First-principles data

With r²SCAN, we obtain for ScMoF6 (Fm-3m) a formation energy per atom of -3.42 eV per atom.

With r²SCAN, we obtain for ThSn2 (Cmcm) a computed energy gap of 0.00 eV.

Calculations on Cs2KLaF6 (Fm-3m) with r2SCAN, of the electrons alone, at long wavelengths yield an index of refraction (n) of 1.459 and a birefringence of 0.000.

Calculations on Pt2Si (I4/mmm) (at 3 GPa) with r²SCAN yield a min. optical phonon freq. at Γ (imag. as negative) of 141.5 cm⁻¹, a phonon-induced electrical resistivity parallel to the basal plane at 300 K of 4.480 μΩ-cm, a phonon-limited electrical resistivity ρc at 300 K of 3.409 μΩ-cm, an electron-phonon coupling constant λ of 0.265 and an electron mean free path at 300 K of 37.32 nm. As measured, Pt2Si (I4/mmm) has a resistivity of 35.2 μΩ cm (film, 295 K, four-point probe).

Calculations on Hf2AsTe4Br (Pmm2, No. 25) with rev-vdW-DF2 yield a density ρ of 7.67 g/cm³ and a DOS(EF) of 0.348 per eV per atom.

With r2SCAN+rVV10, we obtain for KInS2 (C2/c) a density ρ of 3.26 g/cm³ and an E_coh of 3.59 eV per atom.

Calculations on CuAu-ordered GaP0.5As0.5 with HSE06 yield a computed energy gap of 1.70 eV. In the lab, GaP0.5As0.5 (alloy, F-43m) shows a band gap of 2.0 eV (300 K).

Calculations on YbAuIn (P-62m, No. 189) with r²SCAN yield a formation energy per atom of -0.80 eV per atom.